Simulation summary

monoclinic C₁₂H₆O₄S₂ [P2₁/c]; r2SCAN+rVV10; volume: 10.6 Å³/atom [experiment: volume = 11.24 Å³/atom (293 K, diffraction)]
rhombohedral Zn₂FeSbO₆ [R3]; r2SCAN+U and HSE06; highest polar longitudinal frequency: 724 cm-1
monoclinic RhGe₂Te₂Se₂ [C2/m]; r2SCAN+rVV10; colour CIELAB (L*): 73; colour CIELAB (a*): 2; colour CIELAB (b*): 4; colour CIELAB (C*): 5
CaCuSiO4·H2O [P21/c]; r²SCAN; elastic constant (C44): 56.9 GPa; elastic constant (C55): 35.3 GPa; elastic constant (C66): 58.3 GPa; elastic constant (C15): 2.9 GPa; elastic constant (C25): 5.4 GPa; elastic constant (C35): -14.8 GPa
rhombohedral Pb₂ScPaS₆ [R3]; r2SCAN+rVV10; energy above hull: 36 meV/atom; cohesive energy: 4.99 eV/atom; density: 5.79 g/cm³; formation energy with spin-orbit coupling: -1.367 eV/atom
orthorhombic BaRh₂Ga₂ [Fddd]; r²SCAN; plasma frequency: 0.83 eV; rms Fermi velocity: 3.42 ×10⁵ m/s; resistivity times mean free path: 273 ×10⁻¹⁶ Ω m²; lowest plasma frequency: 0.66 eV; highest plasma frequency: 0.94 eV; resistivity times mean free path along best axis: 220 ×10⁻¹⁶ Ω m²
trigonal BaPb₂Te₃ [P3̄m1], -0.5% biaxial strain in the (0001) plane; evGW0@PBEsol; onset of strong absorption (10 per μm): 2.314 eV; reflectance at 589 nm: 40.40 %; refractive index at 589 nm: 4.486; extinction coefficient at 589 nm: 0.105; refractive index at 193 nm: 1.002; extinction coefficient at 193 nm: 1.163
alpha-Ni2P2O7 [P21/c]; r2SCAN+U; elastic constant (C11): 265 GPa; elastic constant (C12): 114 GPa; elastic constant (C13): 87.6 GPa; elastic constant (C22): 225 GPa; elastic constant (C23): 84.2 GPa; elastic constant (C33): 198 GPa
Zn2TeO5 [C2/c]; r²SCAN; elastic constant (C44): 30.4 GPa; elastic constant (C55): 71.5 GPa; elastic constant (C66): 52.1 GPa; elastic constant (C15): 23.2 GPa; elastic constant (C25): 22.7 GPa; elastic constant (C35): -18.0 GPa
hexagonal SrBeSi [P6₃/mmc]; r²SCAN; density: 3.19 g/cm³; energy above competing phases: 42 meV/atom; cohesive energy: 3.75 eV/atom; states at Fermi level: 0.21 per eV per atom
tetragonal silica [I4̄2d], +2% uniaxial strain along [110]; PBEsol; lowest optical phonon at the zone centre (negative if imaginary): 117.6 cm⁻¹; mean electronic relative permittivity: 2.215; long-wavelength refractive index (mean over directions): 1.488 [experiment: unstrained SiO2 (amorphous): electronic permittivity = 2.13; unstrained SiO2 (cristobalite): refractive index = 1.487 (at 589 nm)]
tetragonal TiMoRu₃Ir₃ [P4mm], on the lattice of TiMoRu3Ni3; r²SCAN; calculated band gap: 0.00 eV
KTl2TaCl8 [P-1]; r2SCAN+rVV10; mean Bader charge (K): 0.88 e; mean Bader charge (Tl): 0.74 e; mean Bader charge (Ta): 2.60 e; mean Bader charge (Cl): -0.62 e
AgHg2BSe4 [I-4], (100) surface, 8.6 Å film; r²SCAN; mean distance to the nearest neighbour: 2.248 Å; distance between the film's outermost nuclei: 8.917 Å; shortest distance between two atoms: 2.052 Å
Hf4GaSi [P4/mcc]; r²SCAN; states at the Fermi level: 0.59 per eV per atom
V4Al5 [C2/m]; r²SCAN; states at the Fermi level per eV per atom of its element (V 3d): 0.56; states at the Fermi level per eV per atom of its element (Al 3p): 0.16
tetragonal Nb₅Ru₄Si₄ [I4/m]; r²SCAN; unscreened plasma energy of free electrons: 3.35 eV; least unscreened plasma energy over polarisations: 3.17 eV; lowest plasmon: 21.43 eV; sunlight absorbed by an opaque piece: 40 %; daylight through a 10 nm film: 15 %; width of hyperbolic range: 0.00 eV
triclinic C₁₀H₄Br₄N₂ [P1̄]; r2SCAN+rVV10; energy above hull: 313 meV/atom; cohesive energy: 4.97 eV/atom; density: 2.58 g/cm³
monoclinic Mg₂MnAu₈ [C2/m]; r²SCAN; electrons per atom (filled shells, Mn 3d): 5.4; band centre from the Fermi level (filled shells, Mn 3d): -3.59 eV; electrons per atom (filled shells, Au 5d): 9.8; band centre from the Fermi level (filled shells, Au 5d): -4.74 eV
cubic Ti₃V₃N [Fd3̄m]; r²SCAN; unscreened plasma energy of free electrons: 2.00 eV; lowest plasmon: 12.15 eV; sunlight absorbed by an opaque piece: 38 %; daylight through a 10 nm film: 16 %; mean interband ε2 from 800 to 2500 nm: 53
triclinic SrTiTeO₅ [P1̄]; r²SCAN; magnetic moment: 0.00 μB/atom
orthorhombic SrCa₂Pd [Cmcm]; r²SCAN; bulk modulus: 24 GPa
hexagonal NaIr₃B₂ [P6/mmm]; r²SCAN; wavelength (dip in reflectance): 570 nm; reflectance (dip in reflectance): 33 %
tetragonal PbVO₂H [P4/mmm]; r²SCAN (remark: not the ground state); calculated band gap: 0.00 eV